Simulation summary

* orthorhombic CsNa2BO3 (Pmmn): r2SCAN atomic volume 14 Å³/atom [experiment: volume = 14.52 Å³/atom (diffraction)]